DFT results

crystal & symmetry & case & functional & remark & result & experiment \\
\hline
Cr3Mo3Ge2 & R32 & - & SevenNet-l3i5 (machine-learned potential) & - & B_0 227 GPa & - \\
Pb3SnSeTe2S & Pmm2 & +1.6% biaxial strain in the (001) plane & PBEsol & - & E(ε) − E(0) 4.099 meV per atom; ⟨σ_∥⟩ (tension positive) 1.381 GPa & - \\
BaPt2P3 & P21/c & - & r2SCAN & - & net spin moment 0.00 μ_B/atom & - \\
SrTeO4 & Pbcn & - & HSE06 & - & V/N 15.4 Å3/atom & volume = 15.40 Å³/atom (295 K, diffraction) \\
chalcopyrite CuGaS2 & - & - & r2SCAN, under hydrostatic pressure & - & B_0 86 GPa & bulk modulus = 96 GPa (chalcopyrite) \\
Zr6PdSn2 & P-62m & - & r2SCAN & - & free-carrier plasma energy without interband screening 3.66 eV; lowest principal unscreened plasma frequency 2.13 eV; lowest plasmon energy 15.49 eV; plasmonic quality factor −ε_1/ε_2 at 633 nm 0.02; solar absorptance α_s (opaque) 44 %; fraction of daylight transmitted by a 10-nm-thick film 26 % & - \\
orthorhombic PbHfO3 & Pbam & - & optB88-vdW & - & B_0 135 GPa & bulk modulus = 142 GPa (orthorhombic perovskite) \\
Nd2Zn15Ge2 & R-3m & - & r2SCAN & - & g(E_F) 0.23 per eV per atom & - \\
La5IrGe2N & Cmc21 & - & r2SCAN & - & Bader partial charge averaged over La sites 1.41 e; Bader partial charge averaged over Ir sites -1.98 e; Bader partial charge averaged over Ge sites -1.66 e; Bader partial charge averaged over N sites -1.75 e & - \\
KAlSe2 & I4/mcm & -2.4% biaxial strain in the (001) plane & B3LYP & - & computed bandgap 4.41 eV & - \\
Rb2Mg3O4 & C2/c & - & r2SCAN & - & effective electron mass at 11° to the c direction 0.38 mₑ; b-axis electron effective mass 0.39 mₑ; conduction-band effective mass 11° off the bc-plane normal 0.40 mₑ & - \\
epsilon-In2S3 & - & arsenic substituting for sulfur, 1 in 18 & r2SCAN & - & energy of substitution 2.29 eV & - \\
LaSiBi & Cmcm & - & r2SCAN+rVV10 & - & elastic constant C11 94.5 GPa; elastic constant C12 20.9 GPa; elastic constant C13 34.7 GPa; elastic constant C22 67.3 GPa; elastic constant C23 21.1 GPa; elastic constant C33 67.5 GPa & - \\
YZrAs & P4/nmm & (100) surface, 8.1 Å film & vdW-DF-cx & - & DOS near E_F (about ±0.2 eV) 1.210 states/eV per atom & - \\
CaMo2O4 & Fd-3m & at 300 K & r2SCAN+U & - & phonon frequency below which 50% of the heat is carried for a grain size of 100 nm 83 cm-1; phonon frequency below which 90% of the heat is carried for a grain size of 100 nm 207 cm-1 & - \\
Pt2CuZn5 & I4/mmm & - & r2SCAN & elastically unstable & theoretical density 11.8 g/cc & - \\
BaAgScTe3 & Cmcm & - & r2SCAN+rVV10 & - & theoretical density 6.15 g/cc; ΔE vs. competing phases 21 meV per atom; cohesive energy of the solid 4.20 eV per atom & - \\
ThNi2Sn2 & P4/nmm & - & r2SCAN & - & hyperbolic spectral bandwidth Δ(ħω) 0.00 eV; mean imaginary dielectric constant ε₂ due to interband transitions at wavelengths of 800 to 2500 nm 26 & - \\
Ba6BiSe2At3 & C2/m & - & r2SCAN+rVV10 & - & resistivity–mean free path product along the worst axis 39.8 ×10⁻¹⁶ Ω m² & - \\
ZnGa2Se4 & P-42m & promethium substituting for zinc, in the growth that favours it most & r2SCAN with HSE06 band edges & - & formation energy (charge +1, Fermi level at VBM) 0.53 eV; formation energy (charge 0, Fermi level at VBM) 2.68 eV; formation energy (charge -1, Fermi level at VBM) 5.12 eV & - \\
Ca(111) on SiC(11−20) (4H structure) & - & - & r2SCAN+rVV10 & this method failed its lab check & interfacial work of separation 2.43 J m-2; W_adh (upper limit 2 × metal surface energy) 1.12 J m-2; Young's contact angle 0 degrees & - \\
MoMgZn2 & P4/mmm & - & HSE06 & doubtful: it includes the strain energy of another functional's geometry & heat of formation 0.13 eV per atom & - \\
Y8Zn & I4/mmm & - & r2SCAN & - & interstitial electron count per f.u. 0.77 & - \\
α-cristobalite BeF2 & - & (001) surface plane, 5.0 Å film & HSE12 & doubtful: it includes the strain energy of another functional's geometry & surface energy per unit area 0.74 J m-2 & - \\
VNi6Pt5 & Immm & - & r2SCAN with spin–orbit coupling & - & magnetic anisotropy energy density 2.15 MJ/m³; magnetocrystalline anisotropy energy 0.29 meV per magnetic atom; magnetocrystalline anisotropy field μ₀H_A 21 T; magnetic hardness parameter κ 6.27; upper bound on (BH)_max 14 kJ/m³; spin-only magnetisation 0.26 T & - \\
Sc2S3 & C2/m & interstitial hydrogen atom, in the growth that favours it most & r2SCAN with HSE06 band edges & further charges may be stable & defect formation energy with E_F halfway between the VBM and CBM 0.86 eV & - \\
Mg2AsF & Pmmn & - & AFQMC on the volume (with the RPA's size correction) & - & AFQMC bulk modulus 72.6 GPa; V_AFQMC 16.62 Å3/atom; volume correction ΔV/V from AFQMC 0.3 % & - \\
HfRh6Si4 & P-6m2 & Ir substituting for Rh (5-fold site), 1 in 18 & r2SCAN+rVV10 & - & DOS near E_F (about ±0.4 eV) 0.378 states/eV per atom & - \\
CsSc3O5 & Pmmm & - & PBEsol & - & theoretical density 4.44 g/cc; ΔE vs. competing phases 45 meV per atom & - \\
Sr2NiAuAs2 & P-6m2 & - & r2SCAN & - & absorptive part of the interband relative permittivity at 3 eV 7.0; absorptive part of the interband relative permittivity at 5 eV 5.3 & - \\
amorphous Ge43Sb23Te34 (at.%) & - & - & r2SCAN with HSE06's shift & a learned potential made the glass & RI at 1550 nm 5.241 & - \\
InGe3N3 & P21/m & - & r2SCAN & - & V/N 15.4 Å3/atom & - \\